Computed values

| compound | space group | case | method | result | measured |
|---|---|---|---|---|---|
| cubic Mo2WRu | Fm-3m, #225 | - | DFT-PBE | density of states within about 0.2 eV of the Fermi energy 1.277 states/eV per atom; average Fermi velocity 3.636 10⁵ m/s | - |
| As-doped Al9Ga27N36 | - | - | VASP (PBE+U) | defect level (VBM = 0) 0.3733 eV; h⁺ capture barrier 0.0105 eV; temperature of the DLTS peak 179 K; C_n,rad 6.65 10⁻¹³ cm³/s | - |
| orthorhombic PtGdLaTe3 | Cmcm, #63 | - | DFT-r2SCAN | mass per unit volume 8.43 g/cm3; formation energy with respect to competing phases 80 meV/atom; atomisation energy per atom 4.84 eV atom⁻¹ | - |
| orthorhombic ReP4 | Pbca, #61 | - | DFT-HSE06 | calculated VBM–CBM gap 1.43 eV | - |
| cubic OsSi | Pm-3m, #221 | - | DFT-PBEsol | heat of formation -0.42 eV atom⁻¹ | OsSi (P213): formation enthalpy = -65.2 kJ/mol (298 K) |
| monoclinic NiFeSi2 | P21, #4 | - | DFT-r2SCAN | net magnetization 0.00 Bohr magnetons per atom | - |
| 8H-SiC | - | - | DFT-r2SCAN | heat of formation -0.30 eV atom⁻¹ | SiC (β, cubic, F-43m): formation enthalpy = -65.3 kJ/mol (298 K) |
| NaCl-type ScS | - | [110] axis strained uniaxially by +0.75% | DFT-PBEsol | mass per unit volume 3.743 g/cm3; average nearest-neighbor distance ⟨d_NN⟩ 2.572 Å; smallest first-neighbour distance of sulfur 2.572 Å; longest S bond length in the first coordination shell 2.577 Å; avg. transverse strain ε_T -0.233 % | unstrained ScS (Fm-3m): density = 3.66 g/cm³ (x-ray) |
| rhombohedral K3B6O10Cl | R3m, #160 | - | DFT-PBE | mass per unit volume 2.32 g/cm3; atomisation energy per atom 6.01 eV atom⁻¹ | density = 2.428 g/cm³ (calculated from X-ray cell, X-ray diffraction) |
| orthorhombic NiSi4P3 | Pmm2, #25 | - | a learned potential, quasi-harmonic to first order, on a structure that the potential relaxed and DFT didn't | direction-averaged linear CTE at 300 K (MLIP) 3.2 ppm/K; mean α_L (ML potential, 300–1000 K) 4.3 ppm/K; average Grüneisen parameter at 300 K from a machine-learning potential 0.56; α_V K_T (300 K, ML potential) 1.04 MPa/K; a-axis CTE at 300 K (MLIP) 4.7 ppm/K; b-axis CTE at 300 K (ML potential) 1.8 ppm/K | - |
| body-centered cubic V | - | - | DFT (LDA) | atomic volume 12.5 Å³/atom | volume = 13.86 Å³/atom (diffraction) |
| tetragonal Al2ZnHf | P42/mmc, #131 | - | DFT-r2SCAN | mass per unit volume 7.57 g/cm3; atomisation energy per atom 4.18 eV atom⁻¹; electronic density of states at the Fermi level N(E_F) 0.228 per eV per atom | - |